Simulation summary

AlB2-type zirconium boride
functional: PBEsol
volume: 10 Å³/atom
lab value: volume = 10.18 Å³/atom (diffraction)

ScGaN2 in R-3m, -2% uniaxial strain along [0001]
functional: r2SCAN+rVV10
volume: 10 Å³/atom

tetragonal CsCoO2 in P4/nmm, #129
functional: MACE-MPA-0+D3(BJ) (machine-learned potential)
remark: not the ground state
volume: 17 Å³/atom

orthorhombic Y2TiO5
functional: r2SCAN
volume: 13 Å³/atom

monoclinic CeVO4Cl in C2/m, #12
functional: r2SCAN
volume: 17 Å³/atom

orthorhombic Mn3Sb in Cmcm, #63
functional: r2SCAN
volume: 18 Å³/atom

rhombohedral Mg5ZnTe3Se3 in R3, #146
functional: OFR2
volume: 28 Å³/atom

orthorhombic ScTi2P in Cmcm, #63
functional: r2SCAN
volume: 17 Å³/atom

rhombohedral Sr3La3ScSe8 in R-3m, #166
functional: r2SCAN+rVV10
volume: 30 Å³/atom

tetragonal Sc16Ge11Bi in P-4, #81
functional: r2SCAN
volume: 21 Å³/atom

TiNb2AlC2 in P63/mmc
functional: LDA
volume: 13 Å³/atom

rhombohedral Ta4Ge3P in R-3m, #166
functional: HSE06
volume: 17 Å³/atom